HfSe(P2Se6) (P1) by r2SCAN+rVV10 => density 4.78 g/cc, E_hull (compound itself excluded from the hull) -6 meV per atom, atomization energy per atom 3.79 eV/atom
SrCsSb (P4/nmm) by r2SCAN+rVV10 => density 4.02 g/cc, E_hull (compound itself excluded from the hull) -48 meV per atom, atomization energy per atom 2.84 eV/atom
GaCa2SbN4 (Pmn21) by DFT (r2SCAN) => density 4.45 g/cc, E_hull (compound itself excluded from the hull) 132 meV per atom, atomization energy per atom 4.17 eV/atom
a-SiO2-B2O3-P2O5 (20.5 mol% B2O3 and 16.4 mol% P2O5, balance SiO2) by r2SCAN+rVV10 (remark: a learned potential made the glass) => density 2.25 g/cc
a-Al0.58Si0.42O1.29N0.28 by r2SCAN+rVV10 (remark: a learned potential made the glass) => density 2.827 g/cc, elastic modulus (E) 131.467 GPa, average cation coordination number 4.203, average bond length d_avg 1.756 Å, ΔEf -2.691 eV/atom
NH4SmI4 (P2/c) by DFT (r2SCAN) => density 3.75 g/cc, E_hull (compound itself excluded from the hull) 17 meV per atom
AuBGeS4 (I-4) by DFT-PBEsol => density 5.076 g/cc, average nearest-neighbour interatomic distance 2.047 Å, unit-cell edge length a 5.417 Å, lattice constant c 9.113 Å, average of the 4 shortest interatomic distances from the Au site 2.437 Å
TiY6F22 (P-1) by r2SCAN+rVV10 => density 4.50 g/cc, E_hull (compound itself excluded from the hull) 45 meV per atom, atomization energy per atom 6.09 eV/atom
ZrCu (Pm-3m) by DFT-PBEsol => density 7.650 g/cc, average nearest-neighbour interatomic distance 2.794 Å, unit-cell edge length a 3.227 Å, shortest Cu–X distance (X any atom) 2.794 Å; vs lab value: a = 3.262 Å (experimental value quoted from Pearson's handbook); ZrCu (amorphous): density 7.3 g/cm³
YRhGa3Ge (I4/mmm) by DFT (r2SCAN) => density 7.43 g/cc, E_hull (compound itself excluded from the hull) 184 meV per atom, atomization energy per atom 4.19 eV/atom, density of states at the Fermi energy 0.38 per eV per atom
SnAlAgS4 (P4322) by DFT (r2SCAN) => density 4.38 g/cc, E_hull (compound itself excluded from the hull) 16 meV per atom, atomization energy per atom 3.79 eV/atom
AgSbTe3 (C2/m) by HSE06+D3 => density 7.38 g/cc
Na3SeF (P4/mbm) by DFT (r2SCAN) => density 3.12 g/cc, E_hull (compound itself excluded from the hull) 16 meV per atom, atomization energy per atom 3.26 eV/atom
ReTi2 (P-3m1) by DFT (r2SCAN) => density 10.00 g/cc, average nearest-neighbour interatomic distance 2.660 Å, unit-cell edge length a 4.373 Å, lattice constant c 2.826 Å, average of the 8 shortest interatomic distances from the Re site 2.701 Å
Sn8PdAgLa4 (Cm) by DFT (r2SCAN) => density 7.348 g/cc, average nearest-neighbour interatomic distance 2.897 Å, unit-cell edge length a 9.089 Å, unit cell dimension b 9.025 Å, lattice constant c 9.743 Å, lattice angle β of the conventional cell 103.5 degrees
a-Sb43Te35Ge22 by r2SCAN+rVV10 (remark: a learned potential made the glass) => density 5.829 g/cc, elastic modulus (E) 28.612 GPa, average number of nearest neighbors per atom 3.020, average bond length d_avg 2.794 Å, ΔEf 0.082 eV/atom
a-Sn0.73Zn0.27O1.73 by r2SCAN+rVV10 (remark: a learned potential made the glass) => density 6.40 g/cc
Fe4CoZnO8 (F-43m) by r2SCAN+U => density 5.23 g/cc, E_hull (compound itself excluded from the hull) 6 meV per atom
In2SiS5 (Cmc21) by r2SCAN+rVV10 => density 3.58 g/cc, E_hull (compound itself excluded from the hull) 55 meV per atom, atomization energy per atom 3.90 eV/atom
Sn2ZnBeAs4 (I-4) by r2SCAN+rVV10 => density 5.42 g/cc, E_hull (compound itself excluded from the hull) 5 meV per atom, atomization energy per atom 3.34 eV/atom
ordered In0.5Ga0.5N (I-42d) by DFT (r2SCAN) => density 6.62 g/cc, E_hull (compound itself excluded from the hull) 33 meV per atom, atomization energy per atom 4.05 eV/atom
Pd13Te3 (Fd-3m) by DFT (r2SCAN) => density 11.22 g/cc, E_hull (compound itself excluded from the hull) 9 meV per atom, atomization energy per atom 3.97 eV/atom, density of states at the Fermi energy 0.54 per eV per atom
L12 Pd3Fe by DFT (r2SCAN) => density 10.81 g/cc, E_hull (compound itself excluded from the hull) 2 meV per atom, atomization energy per atom 4.39 eV/atom, density of states at the Fermi energy 0.46 per eV per atom
Ir4ZrS8 (P-3m1) by r2SCAN+rVV10 => density 7.71 g/cc, atomization energy per atom 5.37 eV/atom
Ni4TaNb3Sb4O24 (P1) by r2SCAN+U => density 6.45 g/cc, E_hull (compound itself excluded from the hull) 54 meV per atom
a-Al0.9Sc0.1O1.5 by r2SCAN+rVV10 (remark: a learned potential made the glass) => density 3.229 g/cc, elastic modulus (E) 152.886 GPa, average cation coordination number 4.667, average bond length d_avg 1.846 Å, ΔEf -3.282 eV/atom
amorphous B2O3-doped SiO2 (11.7 mol% B2O3) by r2SCAN+rVV10 (remark: a learned potential made the glass) => density 2.194 g/cc, elastic modulus (E) 52.673 GPa, average cation coordination number 3.773, average bond length d_avg 1.578 Å, ΔEf -2.877 eV/atom
a-Ta2O5-Y2O3-TiO2 (33 mol% Y2O3 and 11.3 mol% TiO2, balance Ta2O5) by r2SCAN+rVV10 (remark: a learned potential made the glass) => density 7.04 g/cc
W8Lu7SrO32 (P1) by r2SCAN+U => density 9.50 g/cc, E_hull (compound itself excluded from the hull) 29 meV per atom
YbS2 (Pa-3) by DFT (r2SCAN) => density 5.63 g/cc, E_hull (compound itself excluded from the hull) 200 meV per atom, atomization energy per atom 4.18 eV/atom
La2SrSe3 (P-3m1) by DFT (r2SCAN) => density 5.708 g/cc, average nearest-neighbour interatomic distance 3.059 Å, unit-cell edge length a 4.349 Å, lattice constant c 10.70 Å, average of the 6 shortest interatomic distances from the Sr site 3.105 Å
AlVSiBO6 (P21/c) by r2SCAN+U => density 3.98 g/cc, E_hull (compound itself excluded from the hull) 59 meV per atom